{"compound": "trigonal In2GaSiS3", "space_group": "P-3m1, no. 164", "method": "HSE06+D3", "computed band-gap energy [eV]": 1.51}
{"compound": "Ag2CuAlS4", "space_group": "I-4", "method": "HSE06", "computed band-gap energy [eV]": 0.00}
{"compound": "monoclinic SiBr2Cl", "space_group": "C2/m, no. 12", "method": "HSE06+D3", "computed band-gap energy [eV]": 5.45}
{"compound": "orthorhombic Li2IBr·2H2O", "space_group": "Pmm2, no. 25", "method": "HSE06", "computed band-gap energy [eV]": 5.00}
{"compound": "hexagonal Sc6CoSn2", "space_group": "P-62m, no. 189", "method": "r2SCAN", "computed band-gap energy [eV]": 0.00}
{"compound": "C5H15B10IO2", "space_group": "P-1", "method": "HSE06", "computed band-gap energy [eV]": 4.96}
{"compound": "orthorhombic Ca2RhPt2", "space_group": "Immm, no. 71", "method": "r2SCAN", "computed band-gap energy [eV]": 0.00}
{"compound": "Ti2CuAl", "space_group": "Pmmm", "system": "+3% biaxial strain in the (001) plane", "method": "LDA", "computed band-gap energy [eV]": 0.00}
{"compound": "tetragonal V3Ru4Ni", "space_group": "I4/mmm, no. 139", "system": "(100) face, d_slab = 6.3 Å", "method": "r2SCAN+rVV10", "computed band-gap energy [eV]": 0.00}
{"compound": "cubic InTe", "space_group": "Fm-3m, no. 225", "system": "ε_[111] = -1%, uniaxial", "method": "HSE06", "computed band-gap energy [eV]": 0.00, "measured": "unstrained InTe (tetragonal TlSe-type, I4/mcm): band gap = 0.4 eV (77 K, scanning tunnelling spectroscopy)"}
{"compound": "CsCl-type CsI", "space_group": "Pm-3m, no. 221", "system": "at 2 gigapascals", "method": "r2SCAN", "computed band-gap energy [eV]": 4.46, "measured": "CsI (Pm-3m) at ambient pressure: band gap = 6.2 eV"}
{"compound": "monoclinic Ba3Sr2CaPd3Ag3", "space_group": "C2, no. 5", "system": "-2% (100) biaxial strain", "method": "TM", "computed band-gap energy [eV]": 0.00}